Computed values

ZrTi₂O₆ (Cm, no. 8) | r²SCAN | percent change in lattice parameter a per 1% change in volume 0.28 | Δb/b (%) per 1% ΔV/V 0.30 | percent change in lattice parameter c per 1% change in volume 0.32
C₁₀H₉NO₂ (P2₁, no. 4), at 4 GPa | r2SCAN+D3(BJ) | volume per atom 8 A^3/atom; vs experimental value: C10H9NO2 (P21) at ambient pressure: volume = 9.85 Å³/atom (294 K, diffraction)
AgNi₄Sn (F4̄3m, no. 216) | HSE06 | lowest ω_opt(Γ) (< 0 if imaginary) 82.50 cm-1
KCu₃O(SO₄)₂Cl (Pnma, no. 62) | r²SCAN | distance to the convex hull 0.0 meV atom⁻¹ | atomisation energy per atom 4.15 eV per atom | ρ_calc 3.54 g/cm3; vs experimental value: KCu3O(SO4)2Cl (kamchatkite, Pna21): density = 3.58 g/cm³ (calculated from X-ray cell)